Computed values

With r²SCAN, we obtain for BaPt2S3 (P41212) a convex hull distance ΔE$_{hull}$ of 0.0 meV atom⁻¹, a cohesive energy per atom of 4.88 eV per atom, a theoretical density of 7.20 g cm⁻³ and an E$_{form}$ (SOC) of -1.155 eV per atom.
With r²SCAN, we obtain for tetragonal iron palladium platinum phosphide (FePdPt$_4$P) (P4/mmm) a density of states at the Fermi energy including spin-orbit interaction of 0.26 per eV per atom.
Calculations on Y6Mg2ON (Fm-3m) with r²SCAN yield an imaginary part of the interband dielectric function at 3 eV of 10 and an imaginary part of the interband dielectric function at 5 eV of 3.5.
Calculations on tetragonal ordered Ba$_2$Zr$_{0.75}$Ti$_{0.25}$Se$_{0.5}$S$_{3.5}$ (P4mm) with vdW-DF3-opt2 yield a cell volume per atom of 27.5 Å3/atom.
With r2SCAN+rVV10, we obtain for Na₃LiU₂Te₆ (C2/m, no. 12) a minimum U–Te interatomic distance of 3.05 Å, a minimum Li–Te interatomic distance of 3.10 Å and a minimum Na–Te interatomic distance of 3.17 Å.
With SevenNet-0 (machine-learned potential), we obtain for rhombohedral niobium aluminum nitride (Nb$_2$AlN) (R$\bar{3}$m) (remark: doubtful: it relaxed to a cell whose proportions differ from the given one's by over 8%) an elastic stiffness constant C$_{44}$ of 46.79 GPa, a polycrystalline Poisson's ratio ν (Hill average) of 0.397, a longitudinal sound speed in the polycrystalline material of 6.194 km/s, a transverse elastic wave velocity in the polycrystal of 2.560 km/s and a Debye temperature from elastic wave velocities of 353.8 K.
Calculations on InTe (R-3m) with HSE06+D3(BJ) yield a calculated band gap of 0.91 eV. Measurements on InTe (tetragonal TlSe-type, I4/mcm) find a band gap of 0.4 eV (77 K, scanning tunnelling spectroscopy).
With r2SCAN with HSE06 band edges, we obtain for substitutional C on the O site in triclinic Hg$_2$P$_2$O$_7$·2H$_2$O (P$\bar{1}$) (2i site, fractional coordinates 0.16, 0.76, 0.02, in equilibrium with the competing phases the host would decompose into) an E$_f$(q = +2, E$_F$ = E$_{VBM}$) of 3.98 eV, an E$_f$(q = +1, E$_F$ = E$_{VBM}$) of 5.67 eV, an E$_f$(q = 0, E$_F$ = E$_{VBM}$) of 7.43 eV, an E$_f$(q = -1, E$_F$ = E$_{VBM}$) of 10.26 eV and an E$_f$(q = -2, E$_F$ = E$_{VBM}$) of 12.61 eV.
Calculations on L12 PdCu$_3$ (Pm$\bar{3}$m) (T/K = 600) with r²SCAN (remark: metallic, and in good metals electrons carry most of the heat; by r2SCAN, their part is 270 W/(m K) at 300 K; the lattice part leaves out scattering by electrons, so may be too high) yield a κ$_{ph}$ of 3.2 W/(m K), a monoisotopic lattice thermal conductivity of 3.2 W/(m K), a lattice contribution to the thermal conductivity with 100 nm grains of 2.8 W/(m K), a lattice thermal diffusivity α$_L$ of 0.96 mm²/s, a volumetric heat capacity at constant volume of 3.30 MJ/(m³ K) and a C$_v$-weighted anharmonic phonon linewidth as % of frequency of 4.6.
Calculations on Rb2NaInF6 (Fm-3m) with HSE yield a cell length a of 8.749 Å, a theoretical density of 4.192 g cm⁻³, an average nearest-neighbor distance ⟨d$_{NN}$⟩ of 2.303 Å and an average distance from Rb to its 12 nearest neighbors of 3.095 Å. In experiments on Rb2NaInF6 (Fm-3m), a = 8.674 Å (cubic elpasolite).
With r²SCAN, we obtain for orthorhombic intermetallic Y$_2$AgZn$_3$ (Fmmm) a bare Drude plasma energy of 4.64 eV, a lowest principal unscreened plasma frequency of 4.19 eV, a lowest bulk plasmon energy of 12.70 eV, a −Re(ε)/Im(ε) at a wavelength of 633 nm of 0.94, an α$_s$ (opaque sample) of 34 % and a visible light transmission (VLT) through a 10 nm film of 46 %.
Calculations on CsTi(C2O4)2·5H2O (P21/m) with r2SCAN+U+rVV10 yield an electron effective mass along the b axis of 2.2 m₀ and an electron m* (∥ c) of 5.4 m₀.
Calculations on monoclinic potassium thallium bromide (KTl$_2$Br$_4$) (P2/m) with r2SCAN+rVV10 yield an electron effective mass along the b axis of 1.0 m₀, an electron effective mass at 12° from the a axis of 6.8 m₀ and an effective mass of electrons at an angle of 12° to the normal of the ab plane of 12 m₀.
Calculations on substitutional Al on the Zn site in tetragonal ordered Cd$_{0.5}$Zn$_{0.5}$Se (P$\bar{4}$m2) with HSE yield a (0/+) defect level above the top of the valence band of 1.82 eV and a (0/+) defect level below the bottom of the conduction band of 0.02 eV.
With r2SCAN with HSE06 band edges, we obtain for a N-site vacancy in monoclinic yttrium aluminum nitride (YAl$_3$N$_4$) (Cm) (2a site (0.57, 0, 0.27), most favorable growth conditions for the defect) (remark: further charges may be stable) an E$_f$(q = +3, E$_F$ = E$_{VBM}$) of -4.30 eV, an E$_f$(q = +2, E$_F$ = E$_{VBM}$) of -3.63 eV, an E$_f$(q = +1, E$_F$ = E$_{VBM}$) of -2.05 eV, an E$_f$(q = 0, E$_F$ = E$_{VBM}$) of 0.56 eV and an E$_f$(q = -1, E$_F$ = E$_{VBM}$) of 3.90 eV.
Calculations on tetragonal intermetallic Pd$_3$Au$_4$Bi (I4/mmm) with r²SCAN yield an enthalpy of formation of -0.08 eV per atom.